| Formula | Space group | Case | Method | Remark | Result | experiment |
|---|---|---|---|---|---|---|
| RbNpCl4 | C2/c | - | HSE06 | - | computed band gap 1.53 eV | - |
| Ba$_{3}$ThSe$_{7}$ | No. 44 | - | HSE06 with spin–orbit coupling | - | relaxation-time-normalized electrical conductivity of the undoped crystal parallel to the a axis at 900 K 0.0010 ×10¹⁸ per Ω m s; intrinsic b-axis conductivity normalised by the relaxation time τ at 900 K 7.5e-05 ×10¹⁸ per Ω m s; σ$_{c}$/τ (undoped, 900 K) 0.00011 ×10¹⁸ per Ω m s | - |
| Cu$_{2}$PtBr$_{5}$ | No. 1 | - | r2SCAN+rVV10 | - | density of states effective mass for electrons 3.1 m₀; N$_{C}$ (300 K) 1.4e+20 cm^-3; gap to the next-higher conduction band in the same spin channel 0.69 eV; hole effective mass m$_{p}$* 2.5 m₀; hole DOS effective mass 6.2 m₀; effective valence band density of states (300 K) 3.8e+20 cm^-3 | - |
| ordered Mg$_{0.8}$Zn$_{0.2}$O | No. 166 | (0001) biaxial strain, ε = +1.6% | PET-OMAD-S (machine-learned potential) | - | mean κ$_{lat}$ (T = 300 K) 9.162 W/(m K); κ$_{L}$ (⊥ c, 300 K) 10.87 W/(m K); κ$_{L}$,c(300 K) 5.753 W/(m K); directionally averaged lattice thermal conductivity at 300 K without isotope scattering 9.509 W/(m K) | - |
| CsRbWO4 | I-4 | - | PBEsol | - | conduction-band effective mass 0.64 m₀ | - |
| amorphous lanthanum aluminum silicon oxide (La$_{0.68}$Al$_{0.21}$Si$_{0.11}$O$_{1.555}$) | - | - | r2SCAN+rVV10 | a learned potential made the glass | mass per unit volume 5.380 g cm⁻³; E 73.945 GPa; average cation coordination 5.852; average bond length d$_{avg}$ 2.317 Å; formation energy relative to the pure elements -3.553 eV per atom | - |
| PtAgC$_{4}$N$_{4}$ | No. 63 | same cell size and shape as NiAgC$_{4}$N$_{4}$ | LDA | - | density of states within about 0.4 eV of the Fermi energy 0.275 states/eV per atom | - |
| SrFeCoGe$_{2}$ | No. 119 | - | r²SCAN | - | mean atoms-in-molecules (AIM) basin volume for Sr 17.9 Å^3; mean atoms-in-molecules (AIM) basin volume for Fe 14.5 Å^3; mean atoms-in-molecules (AIM) basin volume for Co 15.1 Å^3; mean atoms-in-molecules (AIM) basin volume for Ge 22.1 Å^3 | - |
| Pm-3m YMg(100) on P63mc GaN(11-20) | - | - | r2SCAN+rVV10 with HSE06 band edges | this method failed a lab check: a barrier's change between two metals on one substrate | electron injection barrier 1.24 eV; hole injection barrier 1.96 eV | - |
| Heusler TmPd2In | - | - | r²SCAN | - | occupation n_5p per In atom 2.3; In 5p-band center vs. E$_{F}$ (occupied states) -2.82 eV | - |
| Fe$_{7}$(AsO$_{4}$)$_{6}$ | No. 2 | - | HSE06 | - | magnitude of the largest Fe magnetic moment within atomic spheres 4.00 μ_B; magnitude of the largest O magnetic moment within atomic spheres 0.12 μ_B | - |
| Fe$_{2}$Co$_{3}$NiGaSi | No. 160 | - | r²SCAN | - | ΔH$_{f}$ -0.32 eV per atom | - |
| V$_{2}$CrRu$_{3}$ | No. 65 | - | r2SCAN with spin–orbit coupling | - | orbital moment per V atom (M ∥ a) -0.005 μ_B; V orbital moment for magnetization along the c axis -0.003 μ_B | - |
| Be2PbSiP4 | I-4 | (105) surface | r²SCAN | - | surface energy σ 0.88 J/m² | - |
| VSe$_{2}$F$_{5}$ | No. 2 | - | r2SCAN+U+rVV10 | - | density of states effective mass for electrons 2.9 m₀; N$_{C}$ (300 K) 1.2e+20 cm^-3; gap to the next-higher conduction band in the same spin channel 0.36 eV; hole effective mass m$_{p}$* 0.69 m₀; hole DOS effective mass 3.3 m₀; effective valence band density of states (300 K) 1.5e+20 cm^-3 | - |
| AgAsSe$_{2}$ | No. 160 | - | LDA | - | cell volume per atom 20.3 Å3/atom | AgAsSe2 (R-3m): volume = 22.54 Å³/atom (diffraction) |
| Au$_{3}$InBi$_{2}$ | No. 63 | - | r2SCAN+rVV10 | - | shortest Au–Au distance 2.78 Å; minimum Au–In interatomic distance 2.84 Å; minimum Au–Bi interatomic distance 2.94 Å | - |
| Fe2P-type Pt$_{2}$Ge(11$\bar{2}$1) slab | - | 2 Ge termination above 2 Pt | r²SCAN | - | vacuum work function 5.18 eV | - |
| Hf$_{2}$Ti$_{2}$SnS$_{10}$ | No. 12 | - | HSE06+D3(BJ) | doubtful | conduction-band effective mass 0.66 m₀ | - |
| ErScS3 | Pnma | - | r²SCAN | - | elastic stiffness constant C$_{44}$ 21.9 GPa; elastic stiffness constant C$_{55}$ 52.1 GPa; elastic stiffness constant C$_{66}$ 47.5 GPa | - |
| Sc$_{4}$Pd$_{2}$Ga | No. 166 | - | r²SCAN | - | Ga quadrupolar coupling constant C$_{Q}$ (absolute value) 6.41 MHz; frequency of the uppermost Ga NQR line 3.21 MHz | - |
| Sc2SeS2 | Immm | - | r²SCAN | - | mean atoms-in-molecules (AIM) basin volume for Sc 10.3 Å^3; mean atoms-in-molecules (AIM) basin volume for Se 35.8 Å^3; mean atoms-in-molecules (AIM) basin volume for S 28.9 Å^3 | - |
| Cd$_{2}$RhNpO$_{8}$ | No. 65 | - | HSE06 | - | magnitude of the largest Rh magnetic moment within atomic spheres 0.80 μ_B; magnitude of the largest O magnetic moment within atomic spheres 0.41 μ_B | - |
| LiTl3Cr2Cl9 | P-3m1 | - | r2SCAN+U | - | Cr quadrupolar coupling constant C$_{Q}$ (absolute value) 19.5 MHz; frequency of the uppermost Cr NQR line 9.74 MHz | - |
| CdZnSi$_{2}$As$_{4}$ | No. 82 | - | r²SCAN | - | computed smallest valence-to-conduction band gap at the same k-point 1.297 eV | - |
| BaNi2Al9 | P6/mmm | - | r²SCAN | - | occupation n_5p per Ba atom 5.9; Ba 5p-band center vs. E$_{F}$ (occupied states) -14.18 eV; occupation n_3d per Ni atom 8.9; Ni 3d-band center vs. E$_{F}$ (occupied states) -3.41 eV; occupation n_3p per Al atom 2.3; Al 3p-band center vs. E$_{F}$ (occupied states) -4.14 eV | - |
| MgCr$_{2}$O$_{6}$ | No. 12 | - | r2SCAN+U | - | mean atoms-in-molecules (AIM) basin volume for Mg 5.1 Å^3; mean atoms-in-molecules (AIM) basin volume for Cr 7.1 Å^3; mean atoms-in-molecules (AIM) basin volume for O 15.3 Å^3 | - |
| ScSeS | No. 12 | - | r²SCAN | - | average phonon frequency of the Sc atoms 200 cm⁻¹; average phonon frequency of the Se atoms 138 cm⁻¹; average phonon frequency of the S atoms 233 cm⁻¹ | - |
| Y$_{4}$PtIn$_{3}$ | No. 123 | - | r²SCAN | - | worst-axis resistivity scaling figure of merit ρ$_{0}$ × λ 25.5 ×10⁻¹⁶ Ω m² | - |
| Li$_{3}$W(PO$_{4}$)$_{2}$ | No. 12 | - | r2SCAN+U | - | average Li Bader charge 0.91 e; average W Bader charge 2.12 e; average P Bader charge 3.87 e; average O Bader charge -1.57 e | - |
| Tb$_{7}$RhI$_{12}$ | No. 148 | Tb vacancy (V$_{\mathrm{Tb}}$), 3a site at x = 0, y = 0, z = 0, growth conditions giving the lowest defect formation energy | r2SCAN+rVV10 with HSE06 band edges | further charges may be stable | formation energy ΔE$_{f}$ with the Fermi level at the center of the bandgap 0.16 eV | - |
| perovskite InCrO$_{3}$ | - | - | r2SCAN+rVV10 | - | bulk modulus K 220 GPa | - |